Simulation summary

formula  symmetry  measured  method  remark  ΔE_f [eV atom⁻¹]
Dy₂Mo₃O₁₂ (dysprosium molybdenum oxide)  #113  -  r2SCANh  -  -2.71
Rb3NdTm2O6  C2/m  -  r²SCAN  -  -2.94
CuInS2  Pnma  CuInS2 (I-42d): formation enthalpy = -221.7 kJ/mol  PET-OMAD-S (machine-learned potential)  -  -0.45
Y₂ZrAs₃ (yttrium zirconium arsenide)  #139  -  r²SCAN  -  -1.61
Rb₃TiF₈ (rubidium titanium fluoride)  #63  -  r²SCAN  -  -3.13
MAB phase Mo₂AlB₂  -  -  r2SCAN+rVV10  -  -0.48
A15 Ta3Au  Pm-3n  -  r²SCAN  -  -0.05
ordered Cs₀.₂₅K₀.₇₅Au  #166  -  r²SCAN  -  -0.30
Li-Y-Cu compound LiY₂Cu₂  #127  -  r2SCAN-L  doubtful: it includes the strain energy of another functional's geometry  -0.16
Pb₂ZnNSb  #11  -  r²SCAN  doubtful: it includes the strain energy of another functional's geometry  0.22
α-diplatinum silicide  -  formation enthalpy = -213.4 kJ/mol  revPBE+D3  -  -0.74
Ca-Y-Pd-Ga compound CaYPd₄Ga₂  #187  -  SCAN  doubtful: it includes the strain energy of another functional's geometry  -0.88
BaTeSe₂  #99  -  WC  doubtful: it includes the strain energy of another functional's geometry  -1.05
La-Y-Sc compound LaY₉Sc₂  #123  -  r²SCAN  -  0.08
La₆Sn₃N₂ (lanthanum tin nitride)  #139  -  MACE-MPA-0 (machine-learned potential)  -  -1.01
polyethylene  #11  -  HSE06+D3  -  -0.20
iron diantimonide  #140  FeSb2 (Pnnm): formation enthalpy = -15.1 kJ/mol (298 K)  PET-OMat-S (machine-learned potential)  -  0.15
fresnoite-type Cs₂V₃O₈  -  -  r²SCAN  -  -2.60
ordered Li₀.₅Na₀.₅TaO₃  #38  -  MACE-MPA-0 (machine-learned potential)  -  -2.79
La-Rh-Zn compound La₆RhZn₂  #189  -  r²SCAN  -  -0.32
NaN₃H  #1  -  HSEsol  -  -0.15
CrCu3  I4/mmm  -  r²SCAN  not the ground state  0.15
Mn-Ni compound MnNi₅  #44  -  PET-OMat-S (machine-learned potential)  not the ground state  -0.05
AgYPd2  P4/mmm  -  PET-OMat-S (machine-learned potential)  -  -0.60